r²SCAN run on RuAl₇ intermetallic [P4/mmm] finished: frequency of the lowest Γ-point optical mode (negative values denote imaginary frequencies) = 105.5 cm-1, average linear CTE at 300 K = 13.34 ×10⁻⁶ K⁻¹, thermodynamic Grüneisen parameter γth at 300 K = 1.928, heat capacity at constant pressure (300 K) = 184.16 J/(mol K), S at 298.15 K = 206.24 J/(mol K)
PBEsol run on α-magnesium hydride (MgH2) [P4₂/mnm], pressurized to 1.5 GPa finished: frequency of the lowest Γ-point optical mode (negative values denote imaginary frequencies) = 185.2 cm-1, heat capacity at constant pressure (300 K) = 35.76 J/(mol K), S at 298.15 K = 32.46 J/(mol K); vs observed: MgH2 (P42/mnm) at ambient pressure: heat capacity = 35.4 J/(mol K) (single crystal, 298 K), standard entropy = 31 J/(mol K) (298 K)
PBEsol run on Al₂B₄N₅As [R3] finished: frequency of the lowest Γ-point optical mode (negative values denote imaginary frequencies) = 214.8 cm-1, mean high-frequency relative permittivity = 5.933, average linear CTE at 300 K = 3.485 ×10⁻⁶ K⁻¹, thermodynamic Grüneisen parameter γth at 300 K = 0.812, heat capacity at constant pressure (300 K) = 165.1 J/(mol K), S at 298.15 K = 108.23 J/(mol K)
PET-OMAD-S (machine-learned potential) run on tungsten diboride (WB2) [R3̄m] finished: frequency of the lowest Γ-point optical mode (negative values denote imaginary frequencies) = 388.4 cm-1, average linear CTE at 300 K = 4.837 ×10⁻⁶ K⁻¹, linear thermal expansion coefficient perpendicular to the c axis at 300 K = 5.425 ×10⁻⁶ K⁻¹, linear thermal expansion coefficient parallel to the c axis at 300 K = 3.663 ×10⁻⁶ K⁻¹, thermodynamic Grüneisen parameter γth at 300 K = 1.477, heat capacity at constant pressure (300 K) = 49.29 J/(mol K); vs observed: WB2 (P63/mmc): linear thermal expansion coefficient = 4.2 10⁻⁶/K (along c, 300 K, high-temperature X-ray powder diffraction), linear thermal expansion coefficient = 3.6 10⁻⁶/K (in the basal plane, 300 K, high-temperature X-ray powder diffraction)
PBEsol run on GaPS₂Se₂ [P1] finished: frequency of the lowest Γ-point optical mode (negative values denote imaginary frequencies) = 65.66 cm-1, mean high-frequency relative permittivity = 6.925, average linear CTE at 300 K = 14.06 ×10⁻⁶ K⁻¹, thermodynamic Grüneisen parameter γth at 300 K = 0.575, heat capacity at constant pressure (300 K) = 133.98 J/(mol K), S at 298.15 K = 190.92 J/(mol K)
PET-OMAD-S (machine-learned potential) run on ScSn₂NbO₆ (scandium tin niobium oxide) [Amm2] finished: frequency of the lowest Γ-point optical mode (negative values denote imaginary frequencies) = 64.82 cm-1, average linear CTE at 300 K = 2.768 ×10⁻⁶ K⁻¹, thermodynamic Grüneisen parameter γth at 300 K = 0.313, heat capacity at constant pressure (300 K) = 204.2 J/(mol K), S at 298.15 K = 242.3 J/(mol K)
PBEsol run on InAl5As6 [R3] finished: frequency of the lowest Γ-point optical mode (negative values denote imaginary frequencies) = 57.62 cm-1, average linear CTE at 300 K = 3.676 ×10⁻⁶ K⁻¹, thermodynamic Grüneisen parameter γth at 300 K = 0.485, heat capacity at constant pressure (300 K) = 269.2 J/(mol K), S at 298.15 K = 356.2 J/(mol K)
r²SCAN run on GeSi₃ [P6̄m2] finished: frequency of the lowest Γ-point optical mode (negative values denote imaginary frequencies) = 74.50 cm-1, average linear CTE at 300 K = 3.342 ×10⁻⁶ K⁻¹, linear thermal expansion coefficient perpendicular to the c axis at 300 K = 3.182 ×10⁻⁶ K⁻¹, linear thermal expansion coefficient parallel to the c axis at 300 K = 3.662 ×10⁻⁶ K⁻¹, thermodynamic Grüneisen parameter γth at 300 K = 0.552, heat capacity at constant pressure (300 K) = 82.48 J/(mol K)
r²SCAN run on InAl₂P₂Bi [Cm] finished: frequency of the lowest Γ-point optical mode (negative values denote imaginary frequencies) = 58.07 cm-1, average linear CTE at 300 K = 4.275 ×10⁻⁶ K⁻¹, thermodynamic Grüneisen parameter γth at 300 K = 0.585, heat capacity at constant pressure (300 K) = 133.08 J/(mol K), S at 298.15 K = 181.08 J/(mol K)
r²SCAN run on silica (SiO2) [Ama2] finished: frequency of the lowest Γ-point optical mode (negative values denote imaginary frequencies) = 30.99 cm-1, thermodynamic Grüneisen parameter γth at 300 K = 0.757, heat capacity at constant pressure (300 K) = 44.73 J/(mol K), S at 298.15 K = 45.72 J/(mol K); vs observed: SiO2 (phase not stated): standard entropy = 41.5 J/(mol K) (298 K); SiO2 (quartz α): heat capacity = 44.43 J/(mol K); SiO2 (quartz, P3121): Grüneisen parameter = 0.675 (298 K)
r²SCAN run on antifluorite magnesium germanide (Mg2Ge) [Fm3̄m] finished: frequency of the lowest Γ-point optical mode (negative values denote imaginary frequencies) = 221.6 cm-1, average linear CTE at 300 K = 14.30 ×10⁻⁶ K⁻¹, thermodynamic Grüneisen parameter γth at 300 K = 1.362, heat capacity at constant pressure (300 K) = 70.20 J/(mol K), S at 298.15 K = 86.07 J/(mol K); vs observed: linear thermal expansion coefficient = 15 10⁻⁶/K (300 K), Grüneisen parameter = 1.46 (polycrystal, 295 K, macroscopic value from thermal expansion and calorimetry), heat capacity = 16.62 cal/(mol K) (298 K), standard entropy = 86.7 J/(mol K) (298 K)
PBEsol run on TaAu₃ intermetallic [P4/mmm] finished: frequency of the lowest Γ-point optical mode (negative values denote imaginary frequencies) = 66.30 cm-1, average linear CTE at 300 K = 10.91 ×10⁻⁶ K⁻¹, thermodynamic Grüneisen parameter γth at 300 K = 2.581, heat capacity at constant pressure (300 K) = 101.48 J/(mol K), S at 298.15 K = 176.00 J/(mol K)
PET-OMAD-S (machine-learned potential) run on barium oxide (BaO) [P6₃/mmc], from an initial WZ structure finished: frequency of the lowest Γ-point optical mode (negative values denote imaginary frequencies) = 73.03 cm-1, average linear CTE at 300 K = 10.25 ×10⁻⁶ K⁻¹, linear thermal expansion coefficient perpendicular to the c axis at 300 K = 6.616 ×10⁻⁶ K⁻¹, linear thermal expansion coefficient parallel to the c axis at 300 K = 17.53 ×10⁻⁶ K⁻¹, thermodynamic Grüneisen parameter γth at 300 K = 1.156, heat capacity at constant pressure (300 K) = 46.82 J/(mol K); vs observed: BaO (Fm-3m): linear thermal expansion coefficient = 17.8 10⁻⁶/K (mean), linear thermal expansion coefficient = 12.8 10⁻⁶/K, heat capacity = 11.34 cal/(mol K) (298 K); BaO (rock salt, Fm-3m): Grüneisen parameter = 1.598 (296 K)
r²SCAN run on MgHfPd₂ intermetallic [Fm3̄m] finished: frequency of the lowest Γ-point optical mode (negative values denote imaginary frequencies) = 102.1 cm-1, average linear CTE at 300 K = 11.20 ×10⁻⁶ K⁻¹, thermodynamic Grüneisen parameter γth at 300 K = 2.011, heat capacity at constant pressure (300 K) = 98.60 J/(mol K), S at 298.15 K = 154.48 J/(mol K)
PET-OMAD-S (machine-learned potential) run on ScNi2Si2 [I4/mmm] finished: frequency of the lowest Γ-point optical mode (negative values denote imaginary frequencies) = 165.4 cm-1, average linear CTE at 300 K = 11.28 ×10⁻⁶ K⁻¹, thermodynamic Grüneisen parameter γth at 300 K = 1.845, heat capacity at constant pressure (300 K) = 111.05 J/(mol K), S at 298.15 K = 124.75 J/(mol K)
r²SCAN run on VMo₂ intermetallic [I4/mmm] finished: frequency of the lowest Γ-point optical mode (negative values denote imaginary frequencies) = 204.4 cm-1, average linear CTE at 300 K = 5.292 ×10⁻⁶ K⁻¹, linear thermal expansion coefficient perpendicular to the c axis at 300 K = 5.197 ×10⁻⁶ K⁻¹, linear thermal expansion coefficient parallel to the c axis at 300 K = 5.480 ×10⁻⁶ K⁻¹, thermodynamic Grüneisen parameter γth at 300 K = 1.530, heat capacity at constant pressure (300 K) = 69.69 J/(mol K)